- La2Au3Ga5 in Ibam, no. 72: r2SCAN mean La Bader volume 22.6 Å³, mean Au Bader volume 25.2 Å³, mean Ga Bader volume 17.0 Å³
- LaMgInSn in Pmmm, no. 47: r2SCAN plasma energy 5.20 eV, rms Fermi velocity ⟨v_F²⟩^(1/2) 7.81 ×10⁵ m/s, ρ0 × λ 15.1 ×10⁻¹⁶ Ω m², plasma frequency along the direction where it is lowest 4.96 eV, ħω_p (max) 5.53 eV, ρ × λ (best axis) 13.3 ×10⁻¹⁶ Ω m²
- NaBaBi in P-62m, no. 189: r2SCAN with spin–orbit coupling (remark: The undoped crystal's own electrons and holes change the coefficient by 10 μV/K or more up to 10¹⁸ per cm³ at 600 K and up to 10¹⁹ at 900 K, and the second set's often at heavier doping and lower temperature too. Those values, of which some even have their sign reversed, hang on the gap, and on giving electrons and holes the same relaxation time. r2SCAN usually makes a gap too narrow. HSE06 gives these bands a gap of 0.47 eV) intrinsic a-axis conductivity normalised by the relaxation time τ at 300 K 1.5e-05 ×10¹⁸ per Ω m s, intrinsic a-axis conductivity normalised by the relaxation time τ at 600 K 0.0086 ×10¹⁸ per Ω m s, intrinsic a-axis conductivity normalised by the relaxation time τ at 900 K 0.091 ×10¹⁸ per Ω m s, undoped electrical conductivity over relaxation time along the c axis at 300 K 1.8e-05 ×10¹⁸ per Ω m s, undoped electrical conductivity over relaxation time along the c axis at 600 K 0.012 ×10¹⁸ per Ω m s, undoped electrical conductivity over relaxation time along the c axis at 900 K 0.17 ×10¹⁸ per Ω m s
- Ag8Ga2Al3 in C2/m, no. 12: r2SCAN σ_abs/V for a small spherical nanoparticle in water at λ = 400–700 nm 13 μm²/μm³, σ_abs/V for a small spherical nanoparticle in water at λ = 700–1350 nm 3.9 μm²/μm³
- CuAlSeS(1 1 -1) surface in Cc, no. 9, terminated by Cu over S, from the bulk band edges: HSE06 E_vac − E_CBM 3.28 eV
- PbZr0.75Sn0.25O3/BiScO3 on PbZr0.75Sn0.25O3(001): a dielectric-dependent hybrid with spin–orbit coupling barrier height for holes going from the first layer to the second layer -0.014 eV, calculated bandgap of the first layer 3.600 eV, calculated bandgap of the second layer 3.427 eV
- amorphous La2Si2O7, Al on La's site: HSE06 (remark: this method missed its lab check; a learned potential made the glass) 1σ site-to-site variation in the vertical trap level above EV, charge state change +1 to 0 0.17 eV
- MgHf2Zn6 in P6/mmm: r2SCAN total magnetic moment per atom 0.00 μB per atom
- Y6Sn2SbTe3 in C2/m, no. 12: r2SCAN+rVV10 energy width ΔE of the hyperbolic window 0.00 eV, average interband contribution to Im(ε) in the 800–2500 nm range 7.0
- PuMn2 in R-3m, no. 166: r2SCAN partial DOS of Pu 6d states at EF per eV and Pu atom 0.41, partial DOS of Pu 5f states at EF per eV and Pu atom 0.40, partial DOS of Mn 3d states at EF per eV and Mn atom 0.33
- K2BaCeF8 in I-4m2: r2SCAN basal-plane hole effective mass 9.2 m₀, hole effective mass along the c axis 17 m₀
- vacancy-ordered double perovskite K2PdCl6 in Fm-3m: r2SCAN K/μ 1.88, longitudinal speed of sound 3.27 km s⁻¹, shear-wave speed cs 1.82 km s⁻¹, average speed of sound 2.03 km s⁻¹, ΘD 204 K, κph,min 0.44 W/(m K)
- NiPdTe in P4/nmm, no. 129: r2SCAN total magnetic moment per atom 0.00 μB per atom
- MnPtNi2 in I-4m2: OFR2 (remark: not the ground state; doubtful: it includes the strain energy of another functional's geometry) ΔEf -0.19 eV per atom
- Hf2FeGe in P2_1/m, no. 11: r2SCAN average volume per atom 17.5 Å³/atom
- Lu2Cd(NO3)8(1 0 0) surface in I-4, no. 82: r2SCAN surface formation energy 0.14 J m-2
- SrCaMg2Ag4 in R-3m: r2SCAN D(EF) 0.46 per eV per atom
- CdZn2S3(1 0 0) surface in Imm2, no. 44, 7.7 Å thick: HSE06 E_vac − E_VBM 6.70 eV
- GaAl16As15S48 in Cm: optB86b-vdW ΔEf -0.63 eV per atom
- Ti4Co3Cu in Pmmm: r2SCAN average Bader charge of Ti 1.31 e, average Bader charge of Co -1.34 e, average Bader charge of Cu -1.21 e
- BiOI(001)/BeO(10-10) interface: r2SCAN+rVV10 work of separation 0.28 J m-2, shortest interatomic distance across the interface 3.44 Å, interfacial dipole -0.17 eV
- Tl3PS4 in Pnma: BLYP (remark: it relaxed far from the starting structure) lattice parameter a 9.781 Å, b 11.824 Å, cell parameter along the c axis 9.550 Å; vs experiment: a = 8.733, b = 10.849, c = 8.959 Å (diffraction, on the paper's own axes)
- wurtzite MgSe: PBEsol on HSE06 bands with spin–orbit coupling in-plane (ab) hole mobility at 300 K 11.89 cm2/V·s, hole mobility along the c axis at 300 K 29.38 cm2/V·s, hole mobility parallel to the applied stress at 300 K 11.89 cm2/V·s, μp (⊥ stress, avg., 300 K) 20.64 cm2/V·s
- InGaAl4N2P4 in Cm, no. 8: HSE06 average volume per atom 17.5 Å³/atom
- Pt3Ge in Cmcm, no. 63: r2SCAN shortest Pt–Ge bond length 2.36 Å
- YTh2P3 in Immm, no. 71: r2SCAN energy width ΔE of the hyperbolic window 0.00 eV, average interband contribution to Im(ε) in the 800–2500 nm range 1.3
- BiMgCo3O8 in R-3m: r2SCAN+U shifted to the HSE06 gap n⊥c (λ = 589 nm) 3.00, refractive index n in the crystallographic c direction at λ = 589 nm 3.21
- ZrNbV4 in F-43m, no. 216: PET-OMAD-S (machine-learned potential) lowest Γ-point phonon frequency excluding acoustic modes (imaginary reported as negative) 134.1 1/cm
- BaSnS2 in Pmn2_1, no. 31: r2SCAN+rVV10 hole effective mass along the c axis 0.35 m₀, m*h,a 0.68 m₀, hole effective mass along b 1.3 m₀
- Li5Cd4 in P-3m1, no. 164: r2SCAN average volume per atom 18.4 Å³/atom
- LiIn2PS2 in I-4m2, no. 119: r2SCAN+rVV10 calculated VBM–CBM gap 1.66 eV
- α-quartz SiO2 in P3221, As on Si's site next to Sn on Si's site: HSE06 E_bind (neutral defects, energy cost of separating the pair) 0.26 eV